Experimental results

As measured, CaMgSn (Pnma, Z = 4) is found to have a conventional cell volume of 320.1 Å³. As measured, CaPdPb (P-62m, Z = 3, diffraction) is found to have a conventional cell volume of 207 Å³.